Compound  Symmetry  System  Theory  Remark  Result  experimental value
rhombohedral Mn5Al8  -  -  r²SCAN  -  volume per atom 14.5 Å^3/atom  -
tetragonal SnCd4Se5  I-4, #82  (001)-plane biaxial strain: +2%  r²SCAN  -  perpendicular strain ε⊥ along the (001) normal -3.162 %  -
inverse spinel NiFe2O4  Imma, #74  -  r²SCAN+U and HSE06  -  static relative permittivity 13.2  NiFe2O4 (spinel, Fd-3m): static permittivity 8.9 (polycrystal, 298 K)
monoclinic Ba2YWO6  C2/m, #12  -  r²SCAN+U shifted to the HSE06 gap  -  long-wavelength limit of the optical refractive index n∞ 2.17; electronic dielectric constant 4.72; refractive index at a wavelength of 589 nm 2.30; double refraction at long wavelengths 0.009; birefringence Δn at 589 nm 0.083; direct optical absorption onset E_onset at 1 μm⁻¹ 2.61 eV  -
rhombohedral BaTiO3  R3m, #160  oxygen self-interstitial  DD-RSH-CAM  -  PL FWHM (300 K, electron capture, initial charge +1) 0.93 eV  -
zinc blende ZnTe  -  -  SCAN+rVV10  -  volume per atom 27.8 Å^3/atom  volume 28.22 Å³/atom (diffraction)
tetragonal LaOs2Cd2C  P4/mmm, #123  -  HSE  -  lowest optical-branch frequency at the BZ center (negative for an imaginary mode) 47.03 cm^-1  -
ScAlO3 perovskite  Pnma  Al on Sc's site  DD-RSH-CAM  -  charge-state transition level (+2/0) referenced to the VBM 1.48 eV; charge-state transition level (+2/0) under the CBM 6.75 eV  -
hexagonal ordered TiPtGa0.5Al0.5  P-6m2, #187  -  r²SCAN  -  incompressibility 171 GPa  -
rhombohedral Bi3Te4  R-3m, #166  -  r²SCAN with the coupling to phonons  -  electronic specific heat coefficient γ calculated with r2SCAN 18.35 mJ/(mol K²)  -
EuHg3  P63/mmc  -  r²SCAN  -  bare plasma frequency ωpl 4.44 eV; vF,rms 5.81 ×10⁵ m/s; product of resistivity and mean free path 15.3 ×10⁻¹⁶ Ω m²; minimum plasma frequency 4.29 eV; largest principal value of ωp 4.52 eV; resistivity scaling figure of merit ρλ for the best axis 15.0 ×10⁻¹⁶ Ω m²  -
rhombohedral CsAcSeTe  R3m, #160  -  BEEF-vdW  without LO-TO splitting  highest Γ-point phonon frequency 126 cm^-1  -